Simulation summary

A substitutional C impurity at the N site (site 2 of 5) in SrCsN9 (space group C2/c) (1-in-36 replacement) was studied in HISS, where its theoretical HOMO-LUMO gap equals 2.947 eV, its total magnetization of the cell equals 1 Bohr magnetons and its maximum atom-resolved spin moment equals 0.314 Bohr magnetons.

Ga3BaGe (space group I4mm) was studied in DFT-r2SCAN, where its Ba-site V_zz equals 2.90 ×10²¹ V/m², its asymmetry parameter of the electric field gradient at Ba equals 0.00, its magnitude of C_Q(Ba) equals 16.5 MHz, its highest Ba NQR frequency equals 8.27 MHz, its Ge-site V_zz equals -0.11 ×10²¹ V/m² and its asymmetry parameter of the electric field gradient at Ge equals 0.00.

Within DFT-r2SCAN, Ni3W (space group Cm) is found to have a D_calc of 12.84 g/cm³, an atomisation energy per atom of 5.53 eV atom⁻¹ and a density of states at the Fermi level of 0.746 per eV per atom.

Within DFT-HSE06, monoclinic Mo5UO16 is found to have a largest magnitude of the magnetisation integrated over one U-centred atomic sphere of 0.92 Bohr magnetons and a largest magnitude of the magnetisation integrated over one Mo-centred atomic sphere of 0.41 Bohr magnetons.

wurtzite CdSe (space group P63mc) was studied in BLYP, where its K_0 equals 38 GPa. In experiments on CdSe (P63mc), the bulk modulus is 53 GPa (wurtzite).

Within DFT-r2SCAN, the (10-11) surface of CeCu2Zn3 (space group P6/mmm) (ending in half a plane of Zn over Cu) is found to have a Δz of surface Zn (positive away from the slab center) of -0.17 angstrom.

Within DFT-r2SCAN, the 119Sn Mössbauer spectrum of LaYSn (space group I4/mmm) is found to have a Sn isomer shift relative to CaSnO3 or SnO2 of 1.78 mm/s, a Sn Mössbauer ΔE_Q of 0.21 mm/s, a Sn-site V_zz of -2.50 ×10²¹ V/m² and an asymmetry parameter of the electric field gradient at Sn of 0.00.

Within PBE0, zinc-blende GaSb (space group F-43m) (based on the r²SCAN-rVV10 crystal structure) is found to have a theoretical band-gap energy of 1.4 eV. In experiments on it, the band gap is 0.7 eV (cubic, 300 K).

Within DFT-r2SCAN, BeIr (space group P-6m2) is found to have a shear modulus of 132 GPa and an elastic modulus (E) of 337 GPa.

Within DFT-r2SCAN, Au4Cu5Pd (space group P4/mmm) is found to have a density of states at the Fermi level of 0.27 per eV per atom.

Within r2SCAN+rVV10, a neutral vacant Sn site in SnHgAs2 (space group I-42d) is found to have a net moment change per monovacancy (ΔM_vac) of 0.00 Bohr magnetons.

GaZnNO (space group Pmc2_1) (at the lattice parameters of ZnAlNO) was studied in B3PW91, where its theoretical minimum direct energy gap equals 3.232 eV.

amorphous As40Se60 was studied in r2SCAN+rVV10 (remark: a learned potential made the glass), where its material density equals 4.395 g/cm³, its elastic modulus (E) equals 15.137 GPa, its mean number of nearest neighbours equals 2.400, its bond length averaged over all bonds equals 2.427 angstrom and its formation energy E_f equals -0.033 eV atom⁻¹.

Within DFT-PBEsol, Sn2GeSiO8 (space group C2/m) is found to have a hole effective mass m_h* harmonically averaged over directions of 1.364 m_0, a G_H of 116.3 GPa, an aggregate Young's modulus Y (VRH) of 297.7 GPa, a polycrystalline Poisson's ratio ν (Hill average) of 0.279 and a longitudinal sound velocity v_l (polycrystalline) of 7.804 km s⁻¹.

ZrTaSiGe3 (space group Pmm2) (2 + 2 superlattice) was studied in DFT-r2SCAN, where its electronic DOS in a window of about ±0.4 eV centered on the Fermi energy equals 0.475 states/eV per atom.

Within DFT-r2SCAN, PdIn5 (space group P4/mmm) (+0.75% uniaxial strain along [110]) is found to have an electronic DOS in a window of about ±0.2 eV centered on the Fermi energy of 0.362 states/eV per atom, a strain energy per atom of 0.232 meV per atom and an applied uniaxial stress (σ > 0 for tension) of 0.346 GPa.